Simulation summary

r2SCAN meta-GGA run on Zr2Pd2Ga3 in C2/m finished: plasma frequency = 3.33 eV, rms Fermi velocity = 4.33 ×10⁵ m/s, resistivity times mean free path = 20.5 ×10⁻¹⁶ Ω m², lowest plasma frequency = 2.65 eV, highest plasma frequency = 3.95 eV, resistivity times mean free path along best axis = 15.0 ×10⁻¹⁶ Ω m²
r2SCAN meta-GGA run on KO13Ta5 in Pbcm finished: electrons per atom (filled shells, K 3p) = 6.0, band centre from the valence band top (filled shells, K 3p) = -10.96 eV, electrons per atom (filled shells, Ta 5d) = 2.3, band centre from the valence band top (filled shells, Ta 5d) = -3.64 eV, electrons per atom (filled shells, O 2p) = 4.9, band centre from the valence band top (filled shells, O 2p) = -2.32 eV
a hybrid's calculation of manganese's light (HSE06 ΔSCF on r²SCAN+U's structure, scaled to measurement) run on Mg2SCl2 in P-3m1 finished: energy of Mn²⁺'s emission = 1.868 eV
r2SCAN meta-GGA run on Sc6Ru5Si in Cmmm finished: volume = 16.4 Å³/atom
rev-vdW-DF2 run on Cs4Ba3Bi(CO3)4SeF3 in Pmm2 finished: energy above competing phases = 30 meV/atom
r²SCAN+U run on Mg4Mn6O15Rb in Im-3m finished: permittivity at 633 nm (ε1) = 2.8, permittivity at 633 nm (ε2) = 0.80
r2SCAN meta-GGA run on yttrium scandate in Ibca, Y 3d level, reference: yttrium, in space group 194 finished: binding energy from the valence band top = 154.35 eV, binding energy shift = -1.45 eV, initial state part of the shift = -3.87 eV, screening part of the shift = 2.42 eV
DFT (PBEsol) run on Ge4IrPt in P4/mmm finished: lowest optical phonon at the zone centre (negative if imaginary) = 93.40 cm⁻¹
a dielectric-dependent hybrid+SOC run on Na0.5Ag0.5TaO3–KTa0.75Sb0.25O3 heterointerface, (001) orientation, at the in-plane lattice constant of KTaO3 (remark: this method failed a lab check: barrier for electrons) finished: electron barrier from the first layer into the second = -0.037 eV
r2SCAN meta-GGA run on ordered InP0.2As0.4Sb0.4 in C2/m finished: lowest optical phonon at the zone centre (negative if imaginary) = 42.07 cm⁻¹
r2SCAN meta-GGA run on Nd3As2Se in Immm, (103) surface finished: surface energy = 0.66 J/m2
r2SCAN meta-GGA run on NaS2Sm in R-3m, 600 K finished: lattice thermal conductivity within one 100 nm grain (a) = 1.8 W/(m K), lattice thermal conductivity within one 100 nm grain (b) = 1.8 W/(m K), lattice thermal conductivity within one 100 nm grain (c) = 0.62 W/(m K)